DFT results

When LaPd$_{3}$Be (Pm$\bar{3}$m) is calculated with DFT (PBE), the computed energy gap is 0.00 eV. When Rh$_{3}$H$_{8}$ (Pm$\bar{3}$m) is calculated with r²SCAN with the coupling to phonons, the electronic specific heat coefficient γ calculated with r2SCAN is 13.04 mJ/(mol K²). When AlB2-type titanium diboride (P6/mmm) is calculated with DFT (r2SCAN), the ΔH$_{f}$ is -1.12 eV/atom. In the lab, it shows a formation enthalpy of -77.4 kcal/mol, or -1.12 eV/atom (298 K, oxygen bomb calorimetry). When NaInSe$_{2}$ (R$\bar{3}$m) is calculated with DFT (PBEsol) (remark: without LO-TO splitting), the ω$_{max}$(Γ) is 201 cm^-1. When vanadium dichloride (VCl$_{2}$) (Pmma) is calculated with r²SCAN+U, the highest magnetic moment on any atom is 2.39 Bohr magnetons, the magnetization is 0.00 T and the energy gain of the FM state over the most stable alternative spin configuration is -133 meV per magnetic atom. We ran DFT (r2SCAN) on PtCu2Zn (P4/mmm) and found that its atomic volume is 12.9 Å3/atom. We ran r²SCAN+U on MnCr2O8 (Pnnm) and found that its highest magnetic moment on any atom is 2.55 Bohr magnetons, its magnetization is 0.00 T and its energy gain of the FM state over the most stable alternative spin configuration is -10 meV per magnetic atom. We ran LAK on layered lithium niobite ((0001) in-plane biaxial strain of -0.75%) and found that its computed smallest direct gap is 1.971 eV. When Ti$_{6}$BeGe$_{2}$ (P$\bar{6}$2m) is calculated with DFT (r2SCAN), the computed energy gap is 0.00 eV. We ran DFT (PBEsol) on YPtAs (F$\bar{4}$3m) and found that its polycrystalline longitudinal sound velocity is 4.181 km/s, its transverse wave speed c$_{T}$ in a polycrystalline solid is 2.006 km/s and its Debye temperature from elastic constants is 242.6 K. When dicopper oxide (Cu$_{2}$O) (Pn$\bar{3}$m) ((001) in-plane biaxial strain of +1%) is calculated with MS2, the hole conductivity effective mass (directional harmonic mean) is 0.350 mₑ. As measured, unstrained Cu2O (cuprite, Pn-3m) has a hole mass of 0.58 m_e. We ran SCAN on ZrPtGe (F-43m) and found that its wavenumber of the lowest-lying optical phonon at the Brillouin zone centre (negative if imaginary) is 181.1 cm^-1. We ran HSE06+D3 on lanthanum triiodide (LaI$_{3}$) (Cmcm) and found that its atomic volume is 36.6 Å3/atom. When B2 nickel monoaluminide (Pm$\bar{3}$m) is calculated with DFT (PBEsol), the unit-cell edge length a is 2.863 Å, the theoretical density is 6.065 g/cc, the ⟨d$_{NN}$⟩ is 2.479 Å and the average distance from Ni to its 8 nearest neighbors is 2.479 Å. When it is measured, a = 2.881 Å (B2) and the density is 5.9 g/cm³ (298 K). When CrB-type YGe(010) (21.5 Å thick film) is calculated with DFT (PBE), the E$_{vac}$ − E$_{F}$ is 2.60 eV. We ran PET-MAD-S 1.6+D3(BJ) (machine-learned potential) on ScAlN2 (P-4m2) and found that its wavenumber of the lowest-lying optical phonon at the Brillouin zone centre (negative if imaginary) is 285.2 cm^-1.